{"compound": "La2Cu3Ge", "space_group": "Fmmm, no. 69", "method": "DFT (r2SCAN)", "unscreened Drude ħω_p [eV]": 2.90, "unscreened plasma energy (minimum over polarisation directions) [eV]": 2.47, "energy of the lowest plasmon mode [eV]": 12.23, "plasmonic FOM (−Re ε/Im ε) at 633 nm": 0.35, "solar absorptance αs (opaque) [%]": 42, "fraction of daylight transmitted by a 10-nm-thick film [%]": 36}
{"compound": "cobaltite (cobalt arsenide sulfide)", "system": "holes", "method": "HSE06+SOC", "thermopower S with 1e+18 carriers/cm³ at 300 K [μV/K]": 581, "thermopower S with 1e+19 carriers/cm³ at 300 K [μV/K]": 384, "thermopower S with 1e+20 carriers/cm³ at 300 K [μV/K]": 201, "thermopower S with 1e+21 carriers/cm³ at 300 K [μV/K]": 72}
{"compound": "ordered LaSb0.25As0.75", "space_group": "Pmmm, no. 47", "method": "hybrid DFT (HSE06)", "calculated band gap [eV]": 0.00}
{"compound": "MoPt2Cu", "space_group": "I4/mmm, no. 139", "method": "EAM (force field)", "remark": "without LO-TO splitting", "highest Γ-point phonon frequency [cm⁻¹]": 211}
{"compound": "Sc2GeTe", "space_group": "R3m, no. 160", "system": "Sb dopant on a Te site, on 1 of 7 sublattice sites", "method": "PET-MAD-S 1.6 (machine-learned potential)", "energy of substitution [eV]": 1.02}
{"compound": "YMg5Ag6", "space_group": "P2/m, no. 10", "method": "DFT (r2SCAN)", "dNN(Mg–Ag) [Å]": 2.80, "dNN(Y–Ag) [Å]": 2.98}
{"compound": "InSn2GeTe4", "space_group": "P2/m, no. 10", "method": "r2SCAN+rVV10", "magnitude of the Ge quadrupole coupling constant [MHz]": 1.37, "highest zero-field quadrupole resonance frequency of the Ge nuclei [MHz]": 0.217}
{"compound": "NiFeCrO4", "space_group": "P4_122, no. 91", "method": "r2SCAN+U", "EFG Vzz (Ni) [×10²¹ V/m²]": 0.68, "Ni-site field-gradient asymmetry parameter": 0.37, "magnitude of the Ni quadrupole coupling constant [MHz]": 2.66, "highest zero-field quadrupole resonance frequency of the Ni nuclei [MHz]": 1.36, "EFG Vzz (Fe) [×10²¹ V/m²]": -2.29, "Fe-site field-gradient asymmetry parameter": 0.91}
{"compound": "Ca2Co2GaC", "space_group": "Immm, no. 71", "method": "DFT (r2SCAN)", "modulus of rigidity (G) [GPa]": 36.7, "Young's modulus E [GPa]": 95.4, "Poisson coefficient": 0.30, "ρ [g cm⁻³]": 4.35, "B [GPa]": 73.9, "universal elastic anisotropy (AU)": 2.1}
{"compound": "calcite-type VBO3", "space_group": "R-3c", "method": "r2SCAN+U", "average Bader volume of V [Å3]": 7.9, "average Bader volume of B [Å3]": 1.4, "average Bader volume of O [Å3]": 11.9}
{"compound": "NiRhCuZn", "space_group": "F-43m, no. 216", "method": "DFT (r2SCAN)", "magnetization [T]": 0.15, "spin polarisation P(EF) [%]": -65}
{"compound": "CoPt5", "space_group": "C2/m", "method": "DFT (r2SCAN)", "magnitude of the Co quadrupole coupling constant [MHz]": 51.9, "highest zero-field quadrupole resonance frequency of the Co nuclei [MHz]": 11.0}
{"compound": "Rh4PtAl5", "space_group": "P4/mmm", "method": "DFT (r2SCAN)", "elastic tensor component C11 [GPa]": 249, "elastic tensor component C12 [GPa]": 225, "elastic tensor component C13 [GPa]": 171, "elastic tensor component C33 [GPa]": 294, "elastic tensor component C44 [GPa]": 114, "elastic tensor component C66 [GPa]": 118}
{"compound": "BaSn3", "space_group": "R-3m, no. 166", "method": "DFT (r2SCAN)", "enthalpy of formation [eV per atom]": -0.45, "experiment": "BaSn3 (P63/mmc): formation enthalpy = -46.5 kcal/mol (298 K)"}
{"compound": "barium metaniobate", "space_group": "Pbam, no. 55", "system": "N dopant on an O site, site multiplicity 4, Wyckoff letter h, frac. coords 0.11 0.8 0.5", "method": "hybrid DFT (HSE06)", "transition level ε(2+/3+) measured from the VBM [eV]": 1.50, "transition level ε(2+/3+) measured down from the CBM [eV]": 2.58}
{"compound": "CuTaO3", "space_group": "C2/m", "method": "DFT (r2SCAN)", "r2SCAN-calculated ε_inf": 4.90}
{"compound": "CaAl2Te4", "space_group": "P4/nbm", "system": "at 300 K", "method": "r2SCAN+rVV10", "lattice thermal conductivity κL in the a direction [W/(m·K)]": 1.3, "phonon thermal conductivity along b [W/(m·K)]": 1.3, "LTC along the c-axis [W/(m·K)]": 3.0}
{"compound": "BaCuZn3", "space_group": "Cmcm, no. 63", "method": "DFT (r2SCAN)", "unscreened Drude ħω_p [eV]": 4.19, "unscreened plasma energy (minimum over polarisation directions) [eV]": 4.11, "energy of the lowest plasmon mode [eV]": 11.00, "plasmonic FOM (−Re ε/Im ε) at 633 nm": 0.51, "solar absorptance αs (opaque) [%]": 33, "fraction of daylight transmitted by a 10-nm-thick film [%]": 25}
{"compound": "Pr2Rh3Ge", "space_group": "R-3m, no. 166", "method": "DFT (r2SCAN)", "modulus of rigidity (G) [GPa]": 42.8, "Young's modulus E [GPa]": 116, "Poisson coefficient": 0.36, "ρ [g cm⁻³]": 9.78, "B [GPa]": 135, "universal elastic anisotropy (AU)": 2.1}
{"compound": "ordered Ba0.5Sr0.5CaSi", "space_group": "Pmn2_1, no. 31", "method": "DFT (r2SCAN)", "modulus of rigidity (G) [GPa]": 23, "Young's modulus E [GPa]": 56}
{"compound": "scandium sesquitelluride", "space_group": "R-3, no. 148", "method": "r2SCAN+SOC", "remark": "The undoped crystal's own electrons and holes change the coefficient by 10 μV/K or more up to 10¹⁸ per cm³ at 300 K, up to 10¹⁹ at 600 K and up to 10²⁰ at 900 K, and the second set's often at heavier doping and lower temperature too. Those values hang on the gap, and on giving electrons and holes the same relaxation time. r2SCAN usually makes a gap too narrow. HSE06 gives these bands a gap of 0.56 eV", "σa/τ (undoped, 300 K) [×10¹⁸ per Ω m s]": 0.097, "σa/τ (undoped, 600 K) [×10¹⁸ per Ω m s]": 1.5, "σa/τ (undoped, 900 K) [×10¹⁸ per Ω m s]": 4.4, "σc/τ (undoped, 300 K) [×10¹⁸ per Ω m s]": 0.046, "σc/τ (undoped, 600 K) [×10¹⁸ per Ω m s]": 0.98, "σc/τ (undoped, 900 K) [×10¹⁸ per Ω m s]": 3.1}
{"compound": "Nb4SiC2S", "space_group": "P-6m2", "method": "DFT (r2SCAN)", "EFG Vzz (Si) [×10²¹ V/m²]": -4.44, "Si-site field-gradient asymmetry parameter": 0.00, "EFG Vzz (C) [×10²¹ V/m²]": 0.30, "C-site field-gradient asymmetry parameter": 0.00, "EFG Vzz (S) [×10²¹ V/m²]": 3.17, "S-site field-gradient asymmetry parameter": 0.00}
{"compound": "C11H10ClCuN3O2", "space_group": "P-1, no. 2", "method": "r2SCAN+rVV10", "average Bader charge of Cu [e]": 1.12, "average Bader charge of C [e]": 0.41, "average Bader charge of O [e]": -1.22, "average Bader charge of N [e]": -1.34, "average Bader charge of H [e]": 0.15, "average Bader charge of Cl [e]": -0.74}
{"compound": "Sr3Ga2O6", "space_group": "P2_1, no. 4", "system": "(001) facet", "method": "r2SCAN+rVV10", "E_vac − E_VBM (semilocal DFT) [eV]": 4.95, "surface electron affinity (semilocal DFT) [eV]": 1.32}
{"compound": "Rb2Li14Sn3O14", "space_group": "Immm, no. 71", "method": "DFT (r2SCAN)", "dNN(Li–O) [Å]": 1.88, "dNN(Sn–O) [Å]": 2.05, "dNN(Rb–O) [Å]": 3.02}
{"compound": "SmCo2Ge2", "space_group": "I4/mmm", "method": "DFT (r2SCAN)", "EFG Vzz (Co) [×10²¹ V/m²]": 2.48, "Co-site field-gradient asymmetry parameter": 0.98, "magnitude of the Co quadrupole coupling constant [MHz]": 25.2, "highest zero-field quadrupole resonance frequency of the Co nuclei [MHz]": 4.84, "EFG Vzz (Ge) [×10²¹ V/m²]": 8.78, "Ge-site field-gradient asymmetry parameter": 0.07}
{"compound": "Ti2Pd2GaBi", "space_group": "I-42d, no. 122", "system": "300 K", "method": "DFT (r2SCAN)", "frequency below which phonons contribute 50% of κL [cm⁻¹]": 40, "frequency below which phonons contribute 90% of κL [cm⁻¹]": 75}
{"compound": "CaInGaBi", "space_group": "Pmmm, no. 47", "method": "r2SCAN+rVV10", "ε″ (interband, 0.5 eV)": 107, "ε″ (interband, 0.75 eV)": 74, "ε″ (interband, 1 eV)": 50, "ε″ (interband, 1.25 eV)": 28, "ε″ (interband, 1.5 eV)": 24, "ε″ (interband, 2 eV)": 19}
{"compound": "C16H13ClOS", "space_group": "Cc, no. 9", "method": "r2SCAN+rVV10", "distance to the convex hull [meV per atom]": 191, "atomization energy per atom [eV per atom]": 5.09, "ρ [g cm⁻³]": 1.47}
{"compound": "Ba2MnS3", "space_group": "Pnma, no. 62", "method": "PET-OMat-S (machine-learned potential)", "remark": "not the ground state", "V/N [Å³/atom]": 27.9, "experiment": "volume = 26.93 Å³/atom (diffraction)"}
{"compound": "LaNi4B", "space_group": "P6/mmm", "method": "r2SCAN+rVV10", "V/N [Å³/atom]": 12.7, "experiment": "volume = 13.90 Å³/atom (diffraction)"}
{"compound": "chalcopyrite-type zinc silicon diphosphide", "method": "r2SCAN+rVV10", "ρ [g cm⁻³]": 3.44, "energy above the lowest-energy combination of other phases [meV per atom]": -161, "atomization energy per atom [eV per atom]": 3.79, "experiment": "density = 3.39 g/cm³ (X-ray)"}